Computed values

Formula  Symmetry  Case  Theory  Remark  Result  experimental value
Cs2URu3O12  R-3m, #166  -  r2SCAN  -  states at the Fermi level per eV per atom of its element (U 6d) 0.014; states at the Fermi level per eV per atom of its element (U 5f) 0.10; states at the Fermi level per eV per atom of its element (Ru 4d) 0.50; states at the Fermi level per eV per atom of its element (O 2p) 0.18  -
C8H14O6S2  P-1  -  HSE06+BSE  -  binding energy of the lowest direct exciton 3.281 eV; energy of the lowest bright exciton 4.125 eV; refractive index at 589 nm with excitons 1.737  -
Ta3Fe8Pt  R3m, #160  -  r2SCAN  -  site moments (Pt) 0.21 μB  -
Bi2OSe2  P4/nmm  -  r²SCAN and r²SCAN+rVV10  -  electronic permittivity 16.7; refractive index 4.09; birefringence 1.310; reflectance below the gap 0.368; electronic polarisability 23.9 Å³ per formula unit; highest polar longitudinal frequency 480 cm-1  -
ordered In0.2Al0.8N  P21, #4  -  r²SCAN+rVV10  -  calculated band gap 3.3 eV  In0.2Al0.8N (alloy, P63mc): band gap = 4.24 eV (film, along c, 300 K, spectroscopic ellipsometry)
Cs5Nb2S4Br9  Immm, #71  -  r²SCAN and r²SCAN+rVV10  -  electronic permittivity 3.44; ionic permittivity 2.41; refractive index 1.86; birefringence 0.091; reflectance below the gap 0.090; electronic polarisability 72.0 Å³ per formula unit  -
RbAmS2  P63/mmc  -  r²SCAN+rVV10  -  states at Fermi level with spin-orbit coupling 0.59 per eV per atom  -
TiZn6  R-3m, #166  -  r2SCAN  -  states at the Fermi level per eV per atom of its element (Ti 3d) 1.90; states at the Fermi level per eV per atom of its element (Zn 3d) 0.013  -
BaYCuTe3  Cmcm, #63  -  r²SCAN+rVV10, harmonic  -  lowest optical phonon at Γ (negative if imaginary) by r2SCAN 37 cm⁻¹; highest phonon at Γ without the LO shift by r2SCAN 177 cm⁻¹; lowest phonon among the waves that double the cell (negative if imaginary) by r2SCAN 14 cm⁻¹; most imaginary phonon (negative, or 0 if there is none) by r2SCAN 0 cm⁻¹; top of the phonon spectrum by r2SCAN 200 cm⁻¹; mean phonon frequency by r2SCAN 103 cm⁻¹  -
BaLa2S4  Cmcm, #63  -  r²SCAN+rVV10  -  electrons per atom (filled shells, Ba 5p) 6.0; band centre from the valence band top (filled shells, Ba 5p) -11.66 eV; electrons per atom (filled shells, La 5d) 1.7; electrons per atom (filled shells, La 4f) 0.2; band centre from the valence band top (filled shells, La 4f) -0.81 eV; electrons per atom (filled shells, S 3p) 4.9  -
KAc2TaO6  C2/m, #12  -  r²SCAN shifted to the HSE06 gap  -  refractive index at long wavelengths 1.90; electronic permittivity 3.61; refractive index at 589 nm 1.93; birefringence at long wavelengths 0.019; birefringence at 589 nm 0.021; Abbe number 43  -
CaAcAgTe3  P21/m, #11  Ag on the Ca site, in the growth that favours it most  r²SCAN+rVV10 with HSE06 band edges  further charges may be stable  formation energy with Fermi level at valence band top (charge 0) 1.05 eV; formation energy with Fermi level at valence band top (charge -1) 1.35 eV  -
Zr2Se3  C2/m, #12  -  r2SCAN  -  plasma frequency 3.65 eV; rms Fermi velocity 4.90 ×10⁵ m/s; resistivity times mean free path 19.3 ×10⁻¹⁶ Ω m²; lowest plasma frequency 2.84 eV; highest plasma frequency 4.02 eV; resistivity times mean free path along best axis 16.8 ×10⁻¹⁶ Ω m²  -
SrAl2Sb2O7  R32, #155  at 600 K  r2SCAN  -  frequency below which heat is carried (50%) 49 cm-1; frequency below which heat is carried (90%) 162 cm-1  -
FeCo4  R-3m, #166  -  r2SCAN  -  states at the Fermi level 0.71 per eV per atom  -
NbPt2  I4/mmm, #139  -  TASK  -  density of states within about 0.2 eV of the Fermi level 0.398 states/eV per atom; mean Fermi velocity 5.549 10⁵ m/s  -
cadmium sulphide  P63mc, #186  Dy substituting for Cd, site 2a at 0 0 0, in the growth that favours it most  r²SCAN+rVV10 with HSE06 band edges  -  formation energy with Fermi level at valence band top (charge +1) -0.78 eV; formation energy with Fermi level at valence band top (charge 0) 1.38 eV  -
CsAlSn4S10  P-1, #2  -  r²SCAN+rVV10  -  density 3.84 g/cm³; energy above competing phases 12 meV/atom; cohesive energy 3.84 eV/atom  -
GdV(PO4)2  C2, #5  at 300 K  r²SCAN+U  -  lattice thermal conductivity within one 100 nm grain (a) 2.1 W/(m K); lattice thermal conductivity within one 100 nm grain (b) 3.2 W/(m K); lattice thermal conductivity within one 100 nm grain (c) 2.1 W/(m K)  -
ordered In0.25Ga0.25Al0.5P  I-4, #82  Ge substituting for Al (site 2 of 2), 1 in 10  HSE06  doubtful: it includes the strain energy of another functional's geometry  substitution energy 2.6 eV  -
gadolinium oxyselenide  P63/mmc, #194  -  r2SCAN  -  energy above hull 5 meV/atom; cohesive energy 6.58 eV/atom; density 7.81 g/cm³  -
MgVO3  Cmcm, #63  -  r²SCAN+DMFT on the frontier bands at 600 K, paramagnetic  -  gap of the paramagnet by DMFT on the frontier bands 4.2 eV; lasting local moment by DMFT on the frontier bands 1 μB  -
ordered LaIn0.25Al0.75  R-3m, #166  -  r2SCAN  -  nearest neighbours (La–Al) 3.27 Å; nearest neighbours (La–In) 3.36 Å  -
YZnAsO  P4/nmm, #129  C substituting for As  r²SCAN with HSE06 band edges  -  transition level above valence band (0/-1) 0.01 eV; transition level below conduction band (0/-1) 1.79 eV  -